First-principles data

monoclinic SbP3O9 (space group Cc, #9) / r²SCAN / energy above the convex hull: 0.0 meV atom⁻¹ / cohesive energy: 5.04 eV atom⁻¹ / ρ_calc: 3.07 g cm⁻³ / SOC-corrected formation energy: -2.095 eV atom⁻¹
cubic Bi2Pt2O7 (bismuth platinum oxide) (space group Fd-3m, #227) / r²SCAN / energy above the convex hull: 11 meV atom⁻¹ / cohesive energy: 4.23 eV atom⁻¹ / ρ_calc: 10.79 g cm⁻³ / SOC-corrected formation energy: -0.904 eV atom⁻¹
monoclinic Sr2GdOsO6 (strontium gadolinium osmium oxide) (space group C2/m, #12) / r²SCAN / energy above the convex hull: 6 meV atom⁻¹ / cohesive energy: 5.97 eV atom⁻¹ / ρ_calc: 7.28 g cm⁻³ / SOC-corrected formation energy: -2.699 eV atom⁻¹
C4H5N2O3P (space group P21/c) / r²SCAN+rVV10 / energy above the convex hull: 256 meV atom⁻¹ / cohesive energy: 4.87 eV atom⁻¹ / ρ_calc: 1.73 g cm⁻³
rhombohedral Li3SrTcN3 (lithium strontium technetium nitride) (space group R-3, #148) / r²SCAN / energy above the convex hull: 0.0 meV atom⁻¹ / cohesive energy: 4.14 eV atom⁻¹ / ρ_calc: 4.27 g cm⁻³
monoclinic Cu2AuBr8 (copper gold bromide) (space group C2/m, #12) / r²SCAN+U+rVV10 / energy above the convex hull: 111 meV atom⁻¹ / ρ_calc: 4.85 g cm⁻³ / SOC-corrected formation energy: -0.198 eV atom⁻¹
TlAgPuBr6 (space group P-31c) / r²SCAN+rVV10 / energy above the convex hull: 37 meV atom⁻¹ / cohesive energy: 3.19 eV atom⁻¹ / ρ_calc: 5.51 g cm⁻³ / SOC-corrected formation energy: -1.166 eV atom⁻¹
Ba2U2O7 (space group Imma) / r²SCAN+U / energy above the convex hull: 0.0 meV atom⁻¹ / ρ_calc: 7.50 g cm⁻³
monoclinic LaBiZnFeO6 (space group Pc, #7) / r²SCAN+U / energy above the convex hull: 136 meV atom⁻¹ / ρ_calc: 6.90 g cm⁻³ / SOC-corrected formation energy: -1.943 eV atom⁻¹
orthorhombic TlAgS (thallium silver sulfide) (space group Pnma, #62) / r²SCAN / energy above the convex hull: 13 meV atom⁻¹ / cohesive energy: 2.92 eV atom⁻¹ / ρ_calc: 7.84 g cm⁻³ / SOC-corrected formation energy: -0.242 eV atom⁻¹; vs experiment: formation enthalpy = -72.91 kJ/mol (298 K, EMF)
monoclinic Ag(O2)F2 (space group C2/m, #12) / r²SCAN+rVV10 / energy above the convex hull: 58 meV atom⁻¹ / cohesive energy: 2.90 eV atom⁻¹ / ρ_calc: 4.02 g cm⁻³
orthorhombic Ho2S3 (holmium sulfide) (space group Pnma, #62) / r²SCAN (remark: 4f levels left out) / energy above the convex hull: 14 meV atom⁻¹ / ρ_calc: 6.69 g cm⁻³; vs experiment: Ho2S3 (δ, P21/m): density = 6.06 g/cm³
tetragonal Na4NpO5 (sodium neptunium oxide) (space group I4/m, #87) / r²SCAN / energy above the convex hull: 0.0 meV atom⁻¹ / cohesive energy: 4.72 eV atom⁻¹ / ρ_calc: 5.28 g cm⁻³ / SOC-corrected formation energy: -2.463 eV atom⁻¹; vs experiment: formation enthalpy = -2300 kJ/mol, or -2.4 eV/atom (298.15 K, solution calorimetry)
rhombohedral InTaCl6 (indium tantalum chloride) (space group R-3m, #166) / r²SCAN+rVV10 / energy above the convex hull: 33 meV atom⁻¹ / cohesive energy: 3.86 eV atom⁻¹ / ρ_calc: 3.91 g cm⁻³ / SOC-corrected formation energy: -1.501 eV atom⁻¹
K2TcI2Br4 (space group C2/m) / r²SCAN+rVV10 / energy above the convex hull: 10 meV atom⁻¹ / cohesive energy: 3.06 eV atom⁻¹ / ρ_calc: 4.16 g cm⁻³ / SOC-corrected formation energy: -1.132 eV atom⁻¹
tetragonal NaCd2AlS4 (sodium cadmium aluminum sulfide) (space group I-42m, #121) / r²SCAN / energy above the convex hull: 9 meV atom⁻¹ / cohesive energy: 3.43 eV atom⁻¹ / ρ_calc: 3.48 g cm⁻³
monoclinic GeF2 (space group C2/c, #15) / r²SCAN+rVV10 / energy above the convex hull: 39 meV atom⁻¹ / cohesive energy: 4.13 eV atom⁻¹ / ρ_calc: 4.00 g cm⁻³; vs experiment: GeF2 (P212121): cohesive energy = 4.19 eV per atom (heats of formation); GeF2 (orthorhombic, P212121): density = 3.64 g/cm³ (298 K)
triclinic C26H34Cl2N6O4 (space group P-1, #2) / r²SCAN+rVV10 / energy above the convex hull: 140 meV atom⁻¹ / cohesive energy: 4.75 eV atom⁻¹ / ρ_calc: 1.43 g cm⁻³
Cu2Cr2O7 (space group Fdd2) / r²SCAN+U / energy above the convex hull: 62 meV atom⁻¹ / ρ_calc: 4.23 g cm⁻³
MnPtSbO6 (space group C2/c) / r²SCAN+U / energy above the convex hull: 86 meV atom⁻¹ / ρ_calc: 7.79 g cm⁻³ / SOC-corrected formation energy: -1.381 eV atom⁻¹
monoclinic UVI6 (uranium vanadium iodide) (space group C2/m, #12) / r²SCAN+U+rVV10 / energy above the convex hull: 3 meV atom⁻¹ / ρ_calc: 5.39 g cm⁻³ / SOC-corrected formation energy: -0.932 eV atom⁻¹
trigonal K3BiAs6Se12 (space group P-3, #147) / r²SCAN+rVV10 / energy above the convex hull: 0.0 meV atom⁻¹ / cohesive energy: 3.05 eV atom⁻¹ / ρ_calc: 4.56 g cm⁻³ / SOC-corrected formation energy: -0.491 eV atom⁻¹
orthorhombic K2PtSeS (space group Imm2, #44) / r²SCAN+rVV10 / energy above the convex hull: 6 meV atom⁻¹ / cohesive energy: 3.83 eV atom⁻¹ / ρ_calc: 5.11 g cm⁻³ / SOC-corrected formation energy: -1.070 eV atom⁻¹
monoclinic C13H10Cl2N2O (space group C2/c, #15) / r²SCAN+rVV10 / energy above the convex hull: 278 meV atom⁻¹ / cohesive energy: 5.09 eV atom⁻¹ / ρ_calc: 1.59 g cm⁻³
rhombohedral Tl4CePm3S8 (thallium cerium promethium sulfide) (space group R-3m, #166) / r²SCAN+rVV10 / energy above the convex hull: 0.0 meV atom⁻¹ / ρ_calc: 6.24 g cm⁻³ / total magnetic moment without the Pm 4f contribution: 1 μB per formula unit
monoclinic ordered K3AuI1.5Cl0.5 (space group C2/m, #12) / r²SCAN+rVV10 / energy above the convex hull: 58 meV atom⁻¹ / cohesive energy: 2.83 eV atom⁻¹ / ρ_calc: 3.78 g cm⁻³ / SOC-corrected formation energy: -1.229 eV atom⁻¹
orthorhombic K3TaPo2Se2 (space group Fmm2, #42) / r²SCAN+rVV10 / energy above the convex hull: 38 meV atom⁻¹ / cohesive energy: 3.67 eV atom⁻¹ / ρ_calc: 4.98 g cm⁻³ / SOC-corrected formation energy: -0.953 eV atom⁻¹
YAgO3 (space group Pbcm) / r²SCAN / energy above the convex hull: 29 meV atom⁻¹ / cohesive energy: 5.10 eV atom⁻¹ / ρ_calc: 6.16 g cm⁻³
CsYTe2 (space group R-3m) / r²SCAN+rVV10 / energy above the convex hull: 0.0 meV atom⁻¹ / cohesive energy: 4.20 eV atom⁻¹ / ρ_calc: 5.09 g cm⁻³ / SOC-corrected formation energy: -1.664 eV atom⁻¹
triclinic V4O5(AsO4)2 (space group P1, #1) / r²SCAN / energy above the convex hull: 24 meV atom⁻¹ / cohesive energy: 5.36 eV atom⁻¹ / ρ_calc: 4.46 g cm⁻³
triclinic C18H17FO4 (space group P-1, #2) / r²SCAN+rVV10 / energy above the convex hull: 249 meV atom⁻¹ / cohesive energy: 5.00 eV atom⁻¹ / ρ_calc: 1.51 g cm⁻³
K3MoN3 (space group Cmcm) / r²SCAN / energy above the convex hull: 0.0 meV atom⁻¹ / cohesive energy: 3.75 eV atom⁻¹ / ρ_calc: 3.07 g cm⁻³